Simulation summary

compound	space group	system	observed	method	remark	result
ramsdellite TiO2	Pnma	(100) surface, 14.1 Å film	TiO2 (phase not stated): surface electron affinity = 4 eV	MS2	-	CBM depth below vacuum 5.07 eV
YCo9Si2	I41/amd	-	-	r2SCAN meta-GGA	-	C11 306 GPa; C12 133 GPa; C13 115 GPa; C33 189 GPa; C44 48.7 GPa; C66 68.8 GPa
3R-WS2	R3m	sheared by +6.75% between the [11-20] and [0001] axes	WS2 (P63/mmc): highest zone-centre phonon = 438 cm⁻¹ (at 300 K, by infrared reflectance, on a pressed pellet)	r2SCAN+D3(BJ)	without LO-TO splitting	highest-frequency Γ mode without LO–TO splitting 440 cm⁻¹
VRu3Si2	P-3m1	-	-	r2SCAN meta-GGA	-	bulk elastic modulus 274 GPa
AgSn3Te4	P2/c	-	-	r2SCAN+rVV10	-	V/N 29.4 Å³/atom
BaNiIn	P21/m	-	-	r2SCAN+rVV10	-	width of the hyperbolic frequency range 0.00 eV; mean imaginary part of the interband dielectric function from 800 to 2500 nm 28
TiW(110) [bcc (110)]/cubic LaAlO3(110)	-	-	-	r2SCAN+rVV10	this method failed a lab check: work of separation	separation work 2.26 J/m2
Sr3MnSn2O9	P-3m1	-	-	r2SCAN+U and HSE06	has imaginary modes	ε∞ 4.51; refractive index n 2.12; n_max − n_min 0.017; below-bandgap Fresnel reflectance 0.130; electronic contribution to the polarizability 24.2 Å³ per formula unit; maximum polar-mode LO frequency ωLO 849 cm⁻¹
La2Pt6SnB	R-3m	-	-	r2SCAN meta-GGA	-	V/N 19.4 Å³/atom
BaLaPd4Sn2	P-6m2	(10-10) surface, ending in half a plane of BaPd2 over LaPd2	-	r2SCAN meta-GGA	-	E_vac − EF 3.11 eV
BaPbP2O7	Pnma	-	-	r2SCAN meta-GGA	-	electric field gradient (EFG) Vzz at barium nuclei -4.17 ×10²¹ V/m²; EFG asymmetry (Ba) 0.09; magnitude of the Ba quadrupole coupling constant 23.8 MHz; highest nuclear quadrupole resonance frequency of barium 11.9 MHz; electric field gradient (EFG) Vzz at lead nuclei -9.33 ×10²¹ V/m²; EFG asymmetry (Pb) 0.21
ZrNi4Ga	F-43m	-	-	r2SCAN meta-GGA	-	unit cell dimension a 6.731 angstrom; crystal density 8.620 g/cc; mean distance to the closest neighbouring atom 2.509 angstrom; mean interatomic distance between nickel and its 6 nearest neighbouring atoms 2.380 angstrom
PbOsO3	Fd-3m	-	-	r2SCAN meta-GGA	-	electric field gradient (EFG) Vzz at lead nuclei -37.5 ×10²¹ V/m²; EFG asymmetry (Pb) 0.07; electric field gradient (EFG) Vzz at oxygen nuclei 6.07 ×10²¹ V/m²; EFG asymmetry (O) 0.58; magnitude of the O quadrupole coupling constant 3.76 MHz; highest nuclear quadrupole resonance frequency of oxygen 1.07 MHz
Ni7Pt4Ge	Cm	-	-	r2SCAN meta-GGA	-	per-atom electron population of the occupied Ni(3d) states 8.8; occupied Ni 3d band center relative to the Fermi level -2.05 eV; per-atom electron population of the occupied Pt(5d) states 9.0; occupied Pt 5d band center relative to the Fermi level -3.80 eV; per-atom electron population of the occupied Ge(4s) states 1.5; occupied Ge 4s band center relative to the Fermi level -9.91 eV
La/β-Ga2O3(001)	-	-	-	r2SCAN meta-GGA	-	interface energy E_int -5.18 J/m2
monoclinic HfO2	-	Li-N pair (Li_i–N_O)	-	PBE0	-	binding energy Eb (N_O^{••} + Li_i^{•} → (N_O–Li_i)^{•••}, positive means attraction) -0.48 eV; binding energy Eb (N_O^{•} + Li_i^{•} → (N_O–Li_i)^{••}, positive means attraction) -0.09 eV; binding energy Eb (N_O′ + Li_i^{•} → (N_O–Li_i)^{×}, positive means attraction) 0.38 eV